First-principles data

crystal	space group	case	experiment	method	remark	result
Bi5CuS8	C2	-	-	r²SCAN+SOC	The undoped crystal's own electrons and holes change the coefficient by 10 μV/K or more up to 10²⁰ per cm³ at 300 K, up to 10²⁰ at 600 K and up to 10²¹ at 900 K, and the second set's often at heavier doping and lower temperature too. Those values, of which some even have their sign reversed, hang on the overlap, and on giving electrons and holes the same relaxation time. r2SCAN can close a real gap. HSE06 gives these bands a gap of 0.32 eV	undoped Seebeck coefficient along the third-best conducting direction at 300 K 144 uV/K; undoped Seebeck coefficient along the third-best conducting direction at 600 K 157 uV/K; undoped Seebeck coefficient along the third-best conducting direction at 900 K 153 uV/K
Al2TeSe4	I4/m	-	-	r²SCAN+rVV10	-	elastic shear modulus 24.5 GPa; Young's modulus E 56.5 GPa; Poisson's coefficient ν 0.15; volumetric mass density 4.56 g cm⁻³; B 25.0 GPa; universal anisotropy index A^U 0.45
LuInGa2N4	I-4	-	-	DFT (r2SCAN)	without LO-TO splitting	highest-frequency Γ mode without LO–TO splitting 638 cm^-1
CsCl-type MnPd	-	-1.2% biaxial strain in the (001) plane	unstrained MnPd (Pm-3m): volume = 15.63 Å³/atom (diffraction)	TM	not the ground state	volume 15 Å³ per atom